Within HSE06@PBE, rock-salt cesium chloride is found to have a calculated lowest direct band-gap energy E_dir of 6.368 eV. Measurements on CsCl (Pm-3m) find a band gap of 8.3 eV. 2H-SnS2 (P-3m1) (+1.5% biaxial strain in the (0001) plane, other dimensions held) was studied in LDA, where its calculated lowest direct band-gap energy E_dir equals 1.310 eV. In the lab, unstrained SnS2 (P-3m1) shows a smallest direct gap of 2.88 eV (optical measurement). alpha-germanium telluride (R3m) ((112̄0) biaxial strain, ε = +2%) was studied in LDA, where its calculated lowest direct band-gap energy E_dir equals 0.622 eV. antifluorite sodium telluride (at a pressure of 2 GPa) was studied in PBEsol, where its calculated lowest direct band-gap energy E_dir equals 2.228 eV. Within r²SCAN+SOC, Sn₂GeSi (P4̄m2) (at a pressure of 6 GPa) is found to have a calculated lowest direct band-gap energy E_dir of 0.535 eV. Within PBEsol, Sn₃HfO₈ (Pmmm) is found to have a calculated lowest direct band-gap energy E_dir of 1.030 eV. Within GW (G₀W₀@PBE), half-Heusler niobium iron antimonide (at a pressure of 6 GPa) is found to have a calculated lowest direct band-gap energy E_dir of 0.928 eV. ZnSiN2 (P3m1) (-2% biaxial strain in the (0001) plane) was studied in PBEsol+U, where its calculated lowest direct band-gap energy E_dir equals 1.283 eV. Within PBE, InBN₂ (P4̄m2) is found to have a calculated lowest direct band-gap energy E_dir of 0.818 eV. Within HSE06@PBE, a 2D slab of SnSe (tin selenide) is found to have a calculated lowest direct band-gap energy E_dir of 1.085 eV. sphalerite-type cadmium telluride ((001) biaxial strain, ε = +3%) was studied in HSE06, where its calculated lowest direct band-gap energy E_dir equals 1.391 eV. Experiment gives unstrained CdTe (F-43m) a band gap of 1.44 eV. BNO₄ (I4̄) was studied in PBE0@PBE, where its calculated lowest direct band-gap energy E_dir equals 9.935 eV. cubic aluminum arsenide ((001) biaxial strain, ε = +0.5%) was studied in HSE06@PBE, where its calculated lowest direct band-gap energy E_dir equals 2.460 eV. When unstrained AlAs (zinc blende, F-43m) is measured, the smallest direct gap is 2.9 eV (photoresponse of surface barrier contact). 3C-SiC (F-43m) was studied in HSE06, where its calculated lowest direct band-gap energy E_dir equals 5.747 eV. When SiC (F-43m) is measured, the smallest direct gap is 6.0 eV (cubic, 300 K). Within HSE06@PBE, CdBeSSe (P3m1) is found to have a calculated lowest direct band-gap energy E_dir of 2.872 eV. Within PBEsol, LiNbO2 (P63/mmc) (-1.5% biaxial strain in the (0001) plane) is found to have a calculated lowest direct band-gap energy E_dir of 1.777 eV. Ga₂PAs (P3m1) was studied in PBEsol, where its calculated lowest direct band-gap energy E_dir equals 0.822 eV. When GaP0.5As0.5 (alloy, F-43m) is measured, the smallest direct gap is 2.04 eV (polycrystal, 1e+17 carriers per cm³, 300 K, electroreflectance). Al₄GaInN₆ (P3m1) was studied in PBE, where its calculated lowest direct band-gap energy E_dir equals 1.532 eV. Within PBEsol+D3(BJ), a 2D slab of GeP (germanium phosphide) is found to have a calculated lowest direct band-gap energy E_dir of 1.705 eV. Within r2SCAN, the (100) surface of In2AlAs2Sb (Imm2) (4.3 Å film) is found to have a calculated lowest direct band-gap energy E_dir of 1.624 eV. A 2D slab of BiLiBr₄ (C2/m) (2L) was studied in LDA (VWN), where its calculated lowest direct band-gap energy E_dir equals 2.459 eV. Within GW (G₀W₀@PBE), antifluorite sodium selenide (Fm3̄m) is found to have a calculated lowest direct band-gap energy E_dir of 3.641 eV. Within HSEsol, Pb₂ScSbO₆ (Fm3̄m) is found to have a calculated lowest direct band-gap energy E_dir of 3.790 eV. Within PBEsol, CdSnTe₂ (P4̄m2) (remark: doubtful: the gap is so narrow that the bands may be crossed or inverted) is found to have a calculated lowest direct band-gap energy E_dir of 0.716 eV. Within PBE+D3(BJ), MgCdS2 (I-42d) is found to have a calculated lowest direct band-gap energy E_dir of 2.239 eV. ZnCdS₂ (P4̄m2) ((001) biaxial strain, ε = +2.4%) was studied in GW (G₀W₀@PBE), where its calculated lowest direct band-gap energy E_dir equals 2.402 eV. rock-salt cesium iodide was studied in revTPSS, where its calculated lowest direct band-gap energy E_dir equals 4.340 eV. Experimentally, CsI (Pm-3m) has a band gap of 6.2 eV. Within PBE, the (101̄0) face of Zn₃SSe₂ (P6₃mc) (6.9 Å thick film) is found to have a calculated lowest direct band-gap energy E_dir of 1.880 eV. Within HSE06@PBE, GaBPSb (P3m1) is found to have a calculated lowest direct band-gap energy E_dir of 1.564 eV. Within revPBE, AlGa₂InP₄ (P4̄m2) is found to have a calculated lowest direct band-gap energy E_dir of 1.527 eV. A 2D slab of Ge₂NBr was studied in PBEsol, where its calculated lowest direct band-gap energy E_dir equals 1.046 eV. Within r2SCAN, sulvanite Cu3NbSe4 (P-43m) is found to have a calculated lowest direct band-gap energy E_dir of 1.964 eV. When it is measured, the smallest direct gap is 2.45 eV (powder, optical absorption).